Comparing methods with experiment: lattice constant c

Sr2CoReO6 (I4/m): calculated: PBE 8.011 Å; PBEsol 7.939 Å; PBE+U 7.998 Å | measured: 7.951 Å (rock-salt-ordered double perovskite); 7.952 Å (powder, neutron diffraction)
UNBr (P4/nmm): calculated: PBEsol 8.574 Å; rVV10 8.444 Å | measured: 7.95 Å (PbFCl type)
ErTiSi (P4/nmm): calculated: PBEsol 7.528 Å | measured: 7.48 Å (powder X-ray diffraction)
Ca2PtGe3 (P6/mmm): calculated: r2SCAN 4.225 Å | measured: 4.23 Å; 4.219 Å (diffraction)
KNi2S2 (I4/mmm): calculated: r2SCAN 12.4 Å; PBE 12.58 Å; PBEsol 12.28 Å | measured: 12.829 Å (diffraction); 12.819 Å (300 K, synchrotron X-ray powder diffraction)
alpha-CdIn2Se4: calculated: r2SCAN 6.031 Å; PBE 6.084 Å; PBEsol 5.92 Å | measured: 5.81 Å (α, 300 K)
Tm2Ni12P7 (P-6): calculated: PBE 3.663 Å | measured: 3.664 Å (single crystal, single-crystal X-ray diffraction)
Ba2Cd (I4/mmm): calculated: r2SCAN 15.47 Å | measured: 15.2 Å (diffraction)
trirutile-type Li2MoF6 (P42/mnm): calculated: PBEsol 9.204 Å | measured: 9.191 Å (diffraction)
6H-B Ba3NiSb2O9: calculated: HSE06 14.3 Å; RPBE 14.68 Å; r2SCAN 14.34 Å; LDA 14.15 Å; revPBE 14.63 Å; HSE06+D3 14.17 Å; PBEsol 14.31 Å; PBE 14.51 Å | measured: 14.392 Å (hexagonal elpasolite, X-ray diffraction)
MnPtF6 (R-3): calculated: HSE06 14 Å | measured: 14.23 Å
CaAu2Ge2 (I4/mmm): calculated: r2SCAN 10.34 Å | measured: 10.23 Å (ThCr2Si2 type, X-ray diffraction)